First-principles data

Formula	Space group	System	Method	Remark	Result	expt.
β-sodium ferrite	-	-	HSE06 hybrid DFT	-	largest local moment 3.74 Bohr magnetons; saturation magnetization 0.00 T; energetic preference for ferromagnetism over the lowest-lying alternative ordering -282 meV per magnetic atom	ordered moment = 4.2 μB (β, for Fe, 290 K); NaFeO2 (R-3m): saturation moment per atom = 1.25 μB (in a saturating field, pulsed-field magnetization to 25 T)
monoclinic potassium nickel rhodium selenide (K2NiRh2Se6)	C2/m, No. 12	-	r2SCAN shifted to the HSE06 gap	-	calculated blueshift of the absorption onset from the bandgap 0.26 eV; photon energy at which the direct absorption coefficient reaches 10 μm⁻¹ 1.40 eV; absorption coefficient at 589 nm from direct transitions 23 per μm; ideal PCE at 0.5 μm absorber thickness (direct transitions only) 24.6 %	-
Mg2SnS4	Pnma	-	r2SCAN meta-GGA	-	E_form -1.2 eV atom⁻¹	-
alpha-CsCl	Pm-3m	-	BEEF-vdW	-	elastic constant C33 30.8 GPa; elastic constant C44 4.0 GPa; elastic constant C66 4.0 GPa	C44 = 8.04 GPa (CsCl type, single crystal, 298 K)
hexagonal lithium iridium hydride (Li3Ir2H9)	P6_3/mmc, No. 194	-	HSE06 hybrid DFT	-	calculated energy band gap 2.9 eV	-
glassy SiO2	-	Se dopant on a Si site, site-to-site average	HSE06 hybrid DFT	this method missed its lab check; a learned potential made the glass; HSE06 spreads holes too much in silica; often inside a band	0 → -1 charge transition level above the valence band top, atoms fixed in the relaxed structure of charge state 0 7.80 eV; unrelaxed charge transition level, energy below E_CBM, 0 → -1 in the 0 geometry -0.31 eV	-
MgLuNS	P4/mmm	-	r2SCAN meta-GGA	-	lowest q = 0 optical phonon frequency ν_opt (minus sign if imaginary) -231.3 cm⁻¹; ε_∞ (isotropic average) 7.035; long-wavelength refractive index n_∞ averaged over polarisation directions 2.652	-
tetragonal magnesium zinc beryllium oxide (MgZn2BeO4)	I-42m, No. 121	n-type carriers	r2SCAN+SOC	-	thermoelectric power at 600 K and a carrier density of 1e+18 cm⁻³ -440 uV/K; thermoelectric power at 600 K and a carrier density of 1e+19 cm⁻³ -247 uV/K; thermoelectric power at 600 K and a carrier density of 1e+20 cm⁻³ -90 uV/K	-
monoclinic scandium titanium zinc nitride (Sc2Ti4Zn3N3)	C2/c, No. 15	-	r2SCAN meta-GGA	-	2p orbital population per N atom (occupied states) 4.2; nitrogen 2p band centre (filled states only, Fermi level at zero) -5.03 eV	-
orthorhombic Co-Ga-Al compound CoGa2Al	Cmcm, No. 63	-	PBEsol+DMFT at 600 K with a fixed double counting, paramagnetic	-	band gap of the paramagnetic state from DMFT 0.0 eV; DMFT mass enhancement 1.34; γ per formula unit (DMFT) 4.9 mJ/(mol K²); maximum instantaneous local moment along a single axis (DMFT) 1.35 Bohr magnetons; largest persistent on-site moment along one axis in the paramagnetic DMFT solution 0.19 Bohr magnetons	-
monoclinic Ba-Mg-Sn compound BaMg3Sn2	C2/m, No. 12	at a temperature of 300 K	r2SCAN meta-GGA	-	frequency at which the normalised accumulated lattice thermal conductivity for 100 nm crystallites reaches 50% 47 cm⁻¹; frequency at which the normalised accumulated lattice thermal conductivity for 100 nm crystallites reaches 90% 83 cm⁻¹	-
Pt(100) [Fm-3m] on Bi2TeO5(100) [Aem2]	-	-	r2SCAN+rVV10 with HSE06 band edges	this method failed a lab check: a barrier's change between two metals on one substrate	Schottky barrier height for electrons 1.48 eV; Schottky barrier height for holes 1.61 eV	-